Formula; Space group; System; Theory; Remark; Result; observed
ordered ZnGe0.5Si0.5N2; P2_1; H interstitial; HSE06; -; "transition level above valence band (+1/-1) 3.39 eV; transition level below conduction band (+1/-1) 0.77 eV"; -
YSc3Se6; P21/m; N on Se's site, site 2e at 0.45 0.25 0.11, in the growth that favours it most; r2SCAN with HSE06 band edges; -; formation energy with Fermi level in mid gap 1.22 eV; -
Ni3W on an a-HfO2 substrate; -; -; r2SCAN with HSE06 band edges; "a learned potential made the glass; doubtful"; hole barrier 3.621 eV; -
calcium orthostannate (010) [Pbam] with a rhodium silicide (111) [P2_13] overlayer; -; -; r2SCAN+rVV10; -; "shortest distance across 1.65 Å; interface dipole 0.134 eV"; -
CoIrAl2; P4/mmm; -; r2SCAN; -; volume 12.7 Å³ per atom; -
Ba8RhIn2; C2/m; -; r2SCAN; -; net moment 0.21 μB per atom; -
CsLuS2; R-3m; at 300 kelvin; r2SCAN+rVV10; -; "frequency below which heat is carried in 100 nm grains (50%) 61 cm-1; frequency below which heat is carried in 100 nm grains (90%) 116 cm-1"; -
zircon-type HfSiO4; -; pressure: 20 GPa; HSE06+BSE; -; "binding energy of the lowest direct exciton 1.000 eV; energy of the lowest bright exciton 6.667 eV; refractive index at 589 nm with excitons 2.045"; -
MgTi2CrIr2Al2; P-4m2; -; r2SCAN + SOC; -; spin magnetisation 0.10 T; -
CdZn3Te4; I-42m; -; r2SCAN; -; bulk modulus 47 GPa; -
V2O3(SeO4)2; C2/c; vanadium monovacancy; r2SCAN with HSE06 band edges; -; "unpaired electrons (charge +2) 1; unpaired electrons (charge +1) 0.00; unpaired electrons (charge 0) 1; unpaired electrons (charge -1) 0.00; unpaired electrons (charge -2) 1"; -
gallium phosphide (110) [F-43m] with a copper indium sulfide (110) [I-42d] overlayer; -; -; r2SCAN+rVV10; -; "work of separation 1.68 J/m²; shortest distance across 2.23 Å; interface dipole 0.00 eV"; -
Rb2AgCuF6; Fm-3m; -; r2SCAN; -; "nearest neighbours (Cu–F) 1.93 Å; nearest neighbours (Ag–F) 2.30 Å; nearest neighbours (Rb–F) 3.00 Å"; -
Nd2NiRh3Ge4; P-4m2; -; anisotropic Eliashberg theory in r2SCAN; -; superconducting temperature by anisotropic Eliashberg theory in r2SCAN 5.1 K; -
Y2SeF4; R-3m; -; r2SCAN; -; "gap slope with pressure 23.4 meV/GPa; theoretical gap slope with log volume -2.70 eV; theoretical least direct gap slope with log volume -2.68 eV; hydrostatic bulk modulus 115 GPa"; -
2H-CuScO2; P63/mmc; -; HSE06; -; theoretical least direct gap 3.75 eV; CuScO2 (3-layer polytype, R-3m): optical gap 3.88 eV (powder, UV-vis absorption spectra)